Computed values

According to HSE12, triclinic gallium orthotantalate (P1) has a calculated bandgap of 5.18 eV. Experiment gives GaTaO4 (P2/c) a band gap of 4.61 eV (powder, diffuse reflectance).
At the HSE06 level, monoclinic GaTi2Te4 (C2/m) shows a calculated bandgap of 0.00 eV.
According to HSE06, rhombohedral ScPSe3 (R-3) has a calculated bandgap of 0.00 eV.
At the r2SCAN level, monoclinic Y4Ta2Al3C3 (C2/c) shows a calculated bandgap of 0.00 eV.